Computed values

With r2SCAN+rVV10, we obtain for In2GeSe (I-42d) a mean phonon frequency of 133 cm-1, a Debye temperature of the mean phonon frequency of 256 K, a widest phonon gap of 25 cm-1, a zero point energy of 24.8 meV/atom and an isochoric specific heat at 298 K of 0.251 J/(g K). With r2SCAN meta-GGA, we obtain for high-temperature monoclinic bismuth orthophosphate a rms displacement at 298 K (O, a) of 0.110 Å, a rms displacement at 298 K (O, b) of 0.113 Å and a rms displacement at 298 K (O, c) of 0.102 Å. Calculations on Mg1 Ni3 Si6 (R-3m) with r2SCAN meta-GGA yield a bulk modulus of 132 GPa. With r2SCAN meta-GGA, we obtain for Ba3 In8 Mg3 (Immm) an electrons per atom (filled shells, Ba 5p) of 6.0, a band centre from the Fermi level (filled shells, Ba 5p) of -13.90 eV, an electrons per atom (filled shells, In 5s) of 1.3, a band centre from the Fermi level (filled shells, In 5s) of -5.53 eV, an electrons per atom (filled shells, In 5p) of 2.6 and a band centre from the Fermi level (filled shells, In 5p) of -2.37 eV. With r2SCAN meta-GGA, we obtain for Au1 Pd9 Ta2 (P4/mmm) an absorption of a small sphere in water (400 to 700 nm) of 9.0 μm²/μm³ and an absorption of a small sphere in water (700 to 1350 nm) of 2.4 μm²/μm³. With r2SCAN meta-GGA, we obtain for Ba6RhCuAu2 (R3) a states at the Fermi level of 0.52 per eV per atom. With r2SCAN meta-GGA, we obtain for AlB2-type scandium diboride (+1.6% biaxial strain in the (0001) plane, other dimensions held) a density of states within about 0.2 eV of the Fermi level of 0.279 states/eV per atom, a mean Fermi velocity of 6.246 10⁵ m/s, an energy relative to the unstrained cell of 7.863 meV/atom and a mean in-plane stress, positive in tension of 8.471 GPa. Calculations on C4 Si1 Ti1 V2 (P3m1) (+1.5% uniaxial strain along [0001]) with WC yield a volume of 11.5 Å³ per atom. Calculations on Ir2 Ni1 (Cm) with r2SCAN meta-GGA yield a states at the Fermi level per eV per atom of its element (Ni 3d) of 1.29 and a states at the Fermi level per eV per atom of its element (Ir 5d) of 0.88. Calculations on Na2LiAsSe4 (I-4) with r2SCAN+rVV10 yield a mean Bader charge (Na) of 0.87 e, a mean Bader charge (Li) of 0.88 e, a mean Bader charge (As) of 0.67 e and a mean Bader charge (Se) of -0.82 e. Calculations on the (110) Al5 Ni1 Rh2 Ru2 surface (P4mm) (8.4 Å film) with PET-OMat-S (machine-learned potential) yield a surface energy of 1.94 J/m². With r2SCAN+rVV10, we obtain for Ba2GaGeN (P21/m) (at 300 K) a frequency below which heat is carried in 100 nm grains (50%) of 49 cm-1 and a frequency below which heat is carried in 100 nm grains (90%) of 110 cm-1. Calculations on Cd2 Ga1 Li1 S4 (I-42m) (+3% biaxial strain in the (001) plane) with DFT (PBEsol) yield a lowest optical phonon at the zone centre (negative if imaginary) of 64.98 cm⁻¹. Calculations on Al1 Cr1 Ga1 In1 O6 (R3) (spins up-up-down) with DFT (PBEsol) yield a theoretical band gap of 1.28 eV. Calculations on Ca1 Ga4 Rh1 (Cmcm) with r2SCAN meta-GGA yield a colour CIELAB (L*) of 85, a colour CIELAB (a*) of 0.00, a colour CIELAB (b*) of 5 and a colour CIELAB (C*) of 5. Calculations on holes in the valence band of Bi2 Ca2 Se5 (P-3m1) with HSE06 + spin-orbit coupling yield a Seebeck coefficient at 600 K (doping 1e+18 per cm³) of 500 μV/K, a Seebeck coefficient at 600 K (doping 1e+19 per cm³) of 306 μV/K and a Seebeck coefficient at 600 K (doping 1e+20 per cm³) of 127 μV/K. Calculations on a substitutional Co impurity at the Mo site (Co_{Mo}) in Ca1 Mo1 O6 Sr2 (P21/c) with r2SCAN with HSE06 band edges yield an emission width at 300 K (hole capture at charge -2) of 0.52 eV. Calculations on B2 YCu with revPBE yield a formation energy of -0.26 eV per atom. As measured, it has a formation enthalpy of -39 kJ/mol, or -0.2 eV/atom. With r2SCAN+rVV10, we obtain for F-43m BeS (110) with an I4/mmm Pt2Si (112) overlayer a shortest distance across of 2.36 Å and an interface dipole of 0.564 eV. With r2SCAN+rVV10 shifted to the HSE06 gap, we obtain for C16H10N4 (C2) a refractive index at 589 nm (along b) of 1.74, a refractive index at 589 nm (at 19° from c) of 2.15 and a refractive index at 589 nm (at 34° from a) of 2.29. Calculations on zinc-blende aluminum monophosphide (+1% uniaxial strain along [110]) with HSE06 hybrid DFT yield a theoretical band gap of 2.27 eV. Measurements on unstrained AlP (zincblende, F-43m) find a band gap of 2.45 eV (298 K, indirect). Calculations on Au2 Ni1 O6 Zn1 (C2/c) with HSE06 hybrid DFT yield a theoretical gap of one spin of 3.15 eV. With r2SCAN meta-GGA, we obtain for Al1 Au6 Ba2 Bi1 (R-3m) a reflectance (450 nm) of 54 %, a reflectance (550 nm) of 58 %, a reflectance (633 nm) of 56 % and a reflectance (650 nm) of 57 %. Calculations on O6 Pt1 Sr1 Te1 (P312) (at 600 K) with r2SCAN meta-GGA yield a frequency below which heat is carried (50%) of 73 cm-1 and a frequency below which heat is carried (90%) of 178 cm-1. Calculations on CaBe2Ge2-type HoIr2Si2 with r2SCAN meta-GGA yield a shear modulus of 70.1 GPa, a Young's modulus of 188 GPa, a Poisson ratio of 0.34, a density of 12.2 g/cm³, a hydrostatic bulk modulus of 198 GPa and a universal anisotropy index of 0.02. Calculations on C10H10BCl2F4Mo (Pmmn) with r2SCAN+rVV10 shifted to the HSE06 gap yield a theoretical onset above band gap of 0.01 eV, an onset of direct absorption at 10 per μm of 3.70 eV, a direct absorption at 589 nm of 0.00 per μm and an efficiency of an ideal solar cell 0.5 μm thick by direct absorption of 1.7 %. With r2SCAN meta-GGA, we obtain for Na2 O10 Sr4 (P-1) a formation energy of -1.85 eV per atom. With r2SCAN meta-GGA, we obtain for Al4 Be1 Mg1 N8 Si2 (Pm) a theoretical least direct gap of 5.40 eV. With PBEsol+DMFT, we obtain for a substitutional Fe impurity at the Ni site (Fe_{Ni}) in nickel orthogermanate (Ni2GeO4) (I41/amd) (1 in 8) a largest lasting moment of a d shell in the paramagnet of 3.818 μB and a largest instantaneous moment of a d shell of 3.842 μB. With WC, we obtain for Al1 F6 In1 Sr1 (P312) a theoretical band gap of 4.18 eV. Calculations on NbPtAl (F-43m) with r2SCANh yield a theoretical band gap of 0.73 eV. Calculations on Al1 Cu1 Ni1 Ti1 (F-43m) (at 4 GPa) with DFT (PBEsol) yield a lowest optical phonon at the zone centre (negative if imaginary) of 141.3 cm⁻¹.